DFT-r2SCAN gives KLi6TaO6 in R-3m a B/G of 1.89, a compressional wave velocity of 6.42 km s⁻¹, a vt of 3.57 km s⁻¹, a Debye sound velocity vD of 3.98 km s⁻¹, a Debye temperature θD of 551 K and a κL,min of 1.6 W m⁻¹ K⁻¹.

r2SCAN+rVV10 gives SnSbAs in No. 44 (remark: metallic, and in good metals electrons carry most of the heat) a B/G of 2.06, a compressional wave velocity of 3.73 km s⁻¹, a vt of 2.02 km s⁻¹, a Debye sound velocity vD of 2.26 km s⁻¹, a Debye temperature θD of 226 K and a κL,min of 0.49 W m⁻¹ K⁻¹.

DFT-r2SCAN predicts that HfCoCuAl in P-3m1 (remark: metallic, and in good metals electrons carry most of the heat) has a B/G of 1.80, a compressional wave velocity of 5.14 km s⁻¹, a vt of 2.91 km s⁻¹, a Debye sound velocity vD of 3.23 km s⁻¹, a Debye temperature θD of 393 K and a κL,min of 1.0 W m⁻¹ K⁻¹.

DFT-r2SCAN predicts that La6AgSn in I4/mmm (remark: metallic, and in good metals electrons carry most of the heat) has a B/G of 2.35, a compressional wave velocity of 3.00 km s⁻¹, a vt of 1.56 km s⁻¹, a Debye sound velocity vD of 1.75 km s⁻¹, a Debye temperature θD of 163 K and a κL,min of 0.33 W m⁻¹ K⁻¹.

DFT-r2SCAN predicts that the Nb-Rh-In compound NbRh4In3 in No. 139 (remark: metallic, and in good metals electrons carry most of the heat) has a B/G of 2.50, a compressional wave velocity of 5.10 km s⁻¹, a vt of 2.60 km s⁻¹, a Debye sound velocity vD of 2.92 km s⁻¹, a Debye temperature θD of 342 K and a κL,min of 0.89 W m⁻¹ K⁻¹.

r2SCAN+rVV10 gives barium thioaluminate (BaAl2S4) in No. 97 a B/G of 1.67, a compressional wave velocity of 4.82 km s⁻¹, a vt of 2.78 km s⁻¹, a Debye sound velocity vD of 3.09 km s⁻¹, a Debye temperature θD of 313 K and a κL,min of 0.67 W m⁻¹ K⁻¹.

DFT-r2SCAN predicts that the La-Ag-Zn compound La8Ag2Zn in No. 12 (remark: metallic, and in good metals electrons carry most of the heat) has a B/G of 2.35, a compressional wave velocity of 2.73 km s⁻¹, a vt of 1.42 km s⁻¹, a Debye sound velocity vD of 1.59 km s⁻¹, a Debye temperature θD of 150 K and a κL,min of 0.31 W m⁻¹ K⁻¹.

DFT-r2SCAN gives platinum silver boride (Pt2AgB2) in No. 139 (remark: metallic, and in good metals electrons carry most of the heat) a B/G of 2.91, a compressional wave velocity of 4.20 km s⁻¹, a vt of 2.04 km s⁻¹, a Debye sound velocity vD of 2.29 km s⁻¹, a Debye temperature θD of 292 K and a κL,min of 0.84 W m⁻¹ K⁻¹.

DFT-r2SCAN predicts that Sc2P3N7 in No. 113 has a B/G of 1.66, a compressional wave velocity of 9.73 km s⁻¹, a vt of 5.63 km s⁻¹, a Debye sound velocity vD of 6.25 km s⁻¹, a Debye temperature θD of 852 K and a κL,min of 2.5 W m⁻¹ K⁻¹.

DFT-r2SCAN predicts that Hf3Co4Zn in R-3m (remark: metallic, and in good metals electrons carry most of the heat) has a B/G of 2.01, a compressional wave velocity of 4.72 km s⁻¹, a vt of 2.58 km s⁻¹, a Debye sound velocity vD of 2.88 km s⁻¹, a Debye temperature θD of 351 K and a κL,min of 0.92 W m⁻¹ K⁻¹.

r2SCAN+U gives lanthanum yttrium titanium oxide (LaYTi2O6) in No. 26 a B/G of 2.61, a compressional wave velocity of 6.84 km s⁻¹, a vt of 3.45 km s⁻¹, a Debye sound velocity vD of 3.86 km s⁻¹, a Debye temperature θD of 500 K and a κL,min of 1.4 W m⁻¹ K⁻¹.

DFT-r2SCAN predicts that Zr2N2Te in No. 71 has a B/G of 2.28, a compressional wave velocity of 5.69 km s⁻¹, a vt of 3.00 km s⁻¹, a Debye sound velocity vD of 3.35 km s⁻¹, a Debye temperature θD of 369 K and a κL,min of 0.89 W m⁻¹ K⁻¹.

DFT-r2SCAN gives Sm2OS2 in No. 14 a B/G of 2.16, a compressional wave velocity of 4.96 km s⁻¹, a vt of 2.65 km s⁻¹, a Debye sound velocity vD of 2.96 km s⁻¹, a Debye temperature θD of 322 K and a κL,min of 0.76 W m⁻¹ K⁻¹.

r2SCAN+rVV10 gives Ba2(CN2)BrCl in Cm a B/G of 3.57, a compressional wave velocity of 3.67 km s⁻¹, a vt of 1.66 km s⁻¹, a Debye sound velocity vD of 1.87 km s⁻¹, a Debye temperature θD of 189 K and a κL,min of 0.45 W m⁻¹ K⁻¹.

DFT-r2SCAN predicts that Sc2MgPd4In in P4/mmm (remark: metallic, and in good metals electrons carry most of the heat) has a B/G of 3.15, a compressional wave velocity of 4.67 km s⁻¹, a vt of 2.21 km s⁻¹, a Debye sound velocity vD of 2.48 km s⁻¹, a Debye temperature θD of 287 K and a κL,min of 0.76 W m⁻¹ K⁻¹.

DFT-r2SCAN predicts that manganese cobalt silicide (Mn2CoSi) in No. 47 (remark: metallic, and in good metals electrons carry most of the heat) has a B/G of 1.33, a compressional wave velocity of 6.17 km s⁻¹, a vt of 3.78 km s⁻¹, a Debye sound velocity vD of 4.17 km s⁻¹, a Debye temperature θD of 545 K and a κL,min of 1.5 W m⁻¹ K⁻¹.

DFT-r2SCAN gives CaMg2PtAl3Ge2 in No. 38 (remark: metallic, and in good metals electrons carry most of the heat) a B/G of 1.56, a compressional wave velocity of 5.50 km s⁻¹, a vt of 3.23 km s⁻¹, a Debye sound velocity vD of 3.58 km s⁻¹, a Debye temperature θD of 404 K and a κL,min of 0.96 W m⁻¹ K⁻¹.

When LiFeAs (P4/nmm) is measured, the Debye temperature is 310 K (single crystal, calorimetric, T^3 term of normal-state heat capacity in 9 T). DFT-r2SCAN predicts that LiFeAs in P4/nmm has a B/G of 1.42, a compressional wave velocity of 4.52 km s⁻¹, a vt of 2.72 km s⁻¹, a Debye sound velocity vD of 3.01 km s⁻¹, a Debye temperature θD of 358 K and a κL,min of 0.88 W m⁻¹ K⁻¹.

DFT-r2SCAN predicts that Ti5Rh6In in P2/m (remark: metallic, and in good metals electrons carry most of the heat) has a B/G of 2.76, a compressional wave velocity of 5.71 km s⁻¹, a vt of 2.82 km s⁻¹, a Debye sound velocity vD of 3.17 km s⁻¹, a Debye temperature θD of 382 K and a κL,min of 1.0 W m⁻¹ K⁻¹.

DFT-r2SCAN predicts that Y8GaSe4S3 in No. 166 (remark: metallic, and in good metals electrons carry most of the heat) has a B/G of 1.61, a compressional wave velocity of 5.29 km s⁻¹, a vt of 3.09 km s⁻¹, a Debye sound velocity vD of 3.43 km s⁻¹, a Debye temperature θD of 358 K and a κL,min of 0.78 W m⁻¹ K⁻¹.

DFT-r2SCAN gives the Ti-V-In compound Ti4V2In5 in No. 10 (remark: metallic, and in good metals electrons carry most of the heat) a B/G of 1.70, a compressional wave velocity of 4.92 km s⁻¹, a vt of 2.83 km s⁻¹, a Debye sound velocity vD of 3.14 km s⁻¹, a Debye temperature θD of 351 K and a κL,min of 0.83 W m⁻¹ K⁻¹.

DFT-r2SCAN predicts that Y4Ag3Ga in R-3m (remark: metallic, and in good metals electrons carry most of the heat) has a B/G of 2.50, a compressional wave velocity of 4.10 km s⁻¹, a vt of 2.09 km s⁻¹, a Debye sound velocity vD of 2.34 km s⁻¹, a Debye temperature θD of 243 K and a κL,min of 0.56 W m⁻¹ K⁻¹.

DFT-r2SCAN gives ScMnCoSi2 in I-4m2 (remark: metallic, and in good metals electrons carry most of the heat) a B/G of 1.81, a compressional wave velocity of 7.00 km s⁻¹, a vt of 3.94 km s⁻¹, a Debye sound velocity vD of 4.39 km s⁻¹, a Debye temperature θD of 539 K and a κL,min of 1.4 W m⁻¹ K⁻¹.

DFT-r2SCAN predicts that barium copper silicide (Ba8CuSi16) in No. 6 (remark: metallic, and in good metals electrons carry most of the heat) has a B/G of 1.88, a compressional wave velocity of 3.98 km s⁻¹, a vt of 2.22 km s⁻¹, a Debye sound velocity vD of 2.47 km s⁻¹, a Debye temperature θD of 240 K and a κL,min of 0.50 W m⁻¹ K⁻¹.

r2SCAN+rVV10 gives yttrium scandium antimonide (Y5Sc3Sb8) in No. 166 (remark: metallic, and in good metals electrons carry most of the heat) a B/G of 1.67, a compressional wave velocity of 4.59 km s⁻¹, a vt of 2.65 km s⁻¹, a Debye sound velocity vD of 2.94 km s⁻¹, a Debye temperature θD of 289 K and a κL,min of 0.60 W m⁻¹ K⁻¹.

Experiment gives LiTaO3 (R3c) a longitudinal speed of sound of 6.19 km/s (acoustic velocity for backward Brillouin scattering). Experiment gives LiTaO3 (trigonal, R3c) a transverse speed of sound of 3.514 km/s (298 K, Hill average of measured adiabatic single-crystal elastic constants) and a Debye temperature of 527.6 K (298 K, from elastic constants, Hill average of single-crystal elastic constants). DFT-r2SCAN predicts that LiTaO3 in P-1 has a B/G of 2.12, a compressional wave velocity of 4.47 km s⁻¹, a vt of 2.40 km s⁻¹, a Debye sound velocity vD of 2.68 km s⁻¹, a Debye temperature θD of 347 K and a κL,min of 0.97 W m⁻¹ K⁻¹.

DFT-r2SCAN predicts that Sr4Mg3Ir2 in C2/m (remark: metallic, and in good metals electrons carry most of the heat) has a B/G of 1.75, a compressional wave velocity of 3.22 km s⁻¹, a vt of 1.83 km s⁻¹, a Debye sound velocity vD of 2.04 km s⁻¹, a Debye temperature θD of 195 K and a κL,min of 0.40 W m⁻¹ K⁻¹.

DFT-r2SCAN gives barium lanthanum oxide (Ba4LaO5) in No. 79 (remark: metallic, and in good metals electrons carry most of the heat) a B/G of 1.95, a compressional wave velocity of 4.49 km s⁻¹, a vt of 2.47 km s⁻¹, a Debye sound velocity vD of 2.76 km s⁻¹, a Debye temperature θD of 301 K and a κL,min of 0.71 W m⁻¹ K⁻¹.

r2SCAN+rVV10 gives InI in Cmcm a B/G of 1.74, a compressional wave velocity of 2.45 km s⁻¹, a vt of 1.40 km s⁻¹, a Debye sound velocity vD of 1.55 km s⁻¹, a Debye temperature θD of 140 K and a κL,min of 0.27 W m⁻¹ K⁻¹.